Simulation summary

Crystal; Symmetry; Case; experiment; Method; Work function Φ [eV]
hafnium boride HfB12; No. 225; (110) face, 5 B termination above 5 B; -; r2SCAN; 5.13
bismuth scandium sulfide BiSc6S4; No. 63; (130) face, half a plane of Bi termination above Sc; -; r2SCAN; 3.10
bismuth thorium nitride BiTh2N2; No. 139; (105) face; -; r2SCAN; 3.24
Ruddlesden–Popper Sr4Ru3O10(100) surface; No. 64; O termination above Sr; -; r2SCAN; 2.00
YSc2S4; Cmmm; (201) surface; -; r2SCAN; 3.57
hafnium nickel silicide Hf3Ni4Si4; No. 71; (110) face, NSP calculation; -; r2SCAN; 4.08
WIr2Al; -; (110) film, about 10 Å thick, with Ni for the outermost Al; -; r2SCAN; 5.02
lanthanum magnesium palladium germanide LaMgPd2Ge2; No. 164; (10-10) face, LaMg termination above PdGe; -; r2SCAN; 2.70
ZrCu intermetallic; No. 8; (110) face, Zr termination above Cu and Zr; -; r2SCAN; 3.96
Ti4CrC5; R-3m; (10-11) surface, ending in half a plane of C over Ti, C, Ti, C and Cr; -; r2SCAN; 3.68
Hf2SnN MAX phase; P63/mmc; (10-11) surface; -; PBEsol; 3.78
Pt2PdAl intermetallic; No. 69; (111) face, Pt termination above PtAl; -; r2SCAN; 5.05
Fe3Pt2 intermetallic; No. 139; (103) face; -; r2SCAN; 4.56
lanthanum indium antimonide La6In2Sb; No. 189; (10-10) face, thickness t = 15.1 Å; -; r2SCAN; 2.87
ruthenium tantalum oxide Ru4Ta3O14; No. 136; (103) face; -; r2SCAN; 5.58
niobium vanadium nitride NbVN2; No. 44; (100) face, thickness t = 7.1 Å; -; PBEsol; 4.04
La6Ir2Te3Se(20-1) surface; No. 12; Te termination above 3 La; -; r²SCAN+rVV10; 3.84
barium copper germanide BaCuGe; No. 187; (11-20) face; -; r2SCAN; 2.87
palladium gold telluride Pd2AuTe6; No. 162; (2-1-11) face; -; optB86b-vdW; 5.16
yttrium aluminum selenide Y3AlSe2; No. 71; (001) face, thickness t = 6.3 Å; -; PBEsol; 3.03
Th5FePd14; C2/m; (001) surface; -; r2SCAN; 3.97
sodium ytterbium cadmium antimonide Na2YbCdSb2; No. 26; (001) face, half a plane of Na termination above Yb; -; r²SCAN+rVV10; 2.61
LaBi; Fm-3m; (110) surface, ending in LaBi over LaBi; -; r²SCAN+rVV10; 3.58
Y6PdBi2 intermetallic; No. 189; (10-10) face, thickness t = 14.5 Å; -; SOGGA; 3.04
MgPd8 intermetallic; No. 139; (211) face; -; r2SCAN; 4.65
Mg3Rh4Al; R-3m; (01-18) surface; -; r2SCAN; 4.39
In3Te2; R-3m; (0001) surface; -; r2SCAN; 4.22
molybdenum nitride Mo3N2; No. 166; (01-12) face; -; r2SCAN; 4.33
RbK4CuSb2; R-3m; (10-10) surface, 8.5 Å film; -; HSE06; 2.51
ZrSeTe; -; neutral Te-site vacancy (VTe) in a sheet, supercell size: 36 atoms; -; SOGGA; 4.79
LaIrGeN; -; slab model of the (100) surface, roughly 10 angstroms thick, using the ordered phase's crystallographic axes, outermost iridium atoms replaced by cobalt; -; PBEsol; 3.14
A15 V3Si(111) surface; -; 3 V termination above Si; V3Si (A15 (beta-tungsten structure), Pm-3n): work function = 4.4 eV ((001) face, previous measurement quoted); r2SCAN; 3.85